Experiment gives FeCl2 (R-3m) a volume of 21.91 Å³/atom (diffraction). When 1T-FeCl2 is calculated with r2SCAN+rVV10, the volume is 21 Å^3/atom.